Manganese has no positive electron affinity: its atomic anion is unbound. The measured electron affinity of iron is 15 kJ/mol. The electron affinity of the cobalt atom is 64 kJ/mol. The electron affinity of nickel is 112 kJ/mol. For copper, the electron affinity is 119 kJ/mol. Zinc has no positive electron affinity: its atomic anion is unbound. In the gas phase, gallium has an electron affinity of 29 kJ/mol as a free atom. The electron affinity of the germanium atom is 119 kJ/mol. Tables give the electron affinity of arsenic as 78 kJ/mol. The electron affinity of the selenium atom is 195 kJ/mol.